At the r2SCAN+rVV10 level, a-ZnO-WO$_3$-In$_2$O$_3$ (molar ratio 72.3:21.3:6.4) (remark: a learned potential made the glass) shows a lattice vibrational entropy at 300 K of 2.81 k_B per atom and a zero-point energy (ZPE) of 63.0 meV per atom.
According to r2SCAN+rVV10, Te3SeO8 (P-1) has a phonon entropy at 50 K of 31 J/(mol K), a phonon entropy at 100 K of 89 J/(mol K), a phonon entropy at 200 K of 194 J/(mol K), a phonon entropy at 298 K of 280 J/(mol K), a phonon entropy at 600 K of 461 J/(mol K) and a phonon entropy at 1000 K of 607 J/(mol K).
As measured, AlSb (F-43m) has a bulk modulus of 58.2 GPa (zincblende), a linear thermal expansion coefficient of 4.2 10⁻⁶/K (300 K), a Grüneisen parameter of 0.6 (high-temperature value, thermal expansion) and a heat capacity of 11.07 cal/(mol K) (298 K). According to first-order quasi-harmonic phonons in HSE06 (with r2SCAN's k-mesh correction), zinc-blende aluminum antimonide (AlSb) has a Reuss bulk modulus B$_R$ at 300 K (HSE06) of 55.2 GPa, an average linear CTE (300–1000 K, HSE06) of 4.9 10⁻⁶/K, an average linear thermal expansion coefficient at 300 K (HSE06) of 4.2 10⁻⁶/K, a thermodynamic Grüneisen parameter at 300 K calculated with the HSE06 hybrid functional of 0.55, a HSE06 isobaric heat capacity at 300 K of 45.4 J/(mol K) and a (∂P/∂T)_V at 300 K (HSE06) of 0.71 MPa/K.
According to DFT-r2SCAN, ordered Nb$_7$W$_{0.5}$Mo$_{0.5}$ (Cmmm, orthorhombic) has a hull distance of 8 meV per atom, a cohesive energy of 6.50 eV atom⁻¹, a N(E$_F$) of 1.20 per eV per atom, a bare Sommerfeld coefficient of 22.72 mJ/(mol K²), a ρ$_{calc}$ of 9.27 g/cc and a SOC-corrected formation energy of -0.016 eV atom⁻¹.